Simulation summary

[r²SCAN+rVV10] C16H14K2N6O5 (C2): formation energy = -0.3 eV atom⁻¹
[LAK] GdNi (Cmcm): formation energy = -0.2 eV atom⁻¹; vs observed: formation enthalpy -60 kJ/mol (by direct synthesis calorimetry)
[r²SCAN] Y4W2Al3C3 (C2/c): formation energy = -0.4 eV atom⁻¹
[r²SCAN] Nb2MoGe2 (P4/mbm): formation energy = -0.3 eV atom⁻¹
[r²SCAN] W3Mn20C6 (R-3m): formation energy = 0.1 eV atom⁻¹
[r²SCAN] Zr2RhNi6 (C2/m): formation energy = -0.4 eV atom⁻¹
[r²SCAN] Ca3ZnGe3 (C2/m): formation energy = -0.7 eV atom⁻¹
[PET-OMat-S (machine-learned potential)] HfRhPtSi (I-4m2): formation energy = -0.8 eV atom⁻¹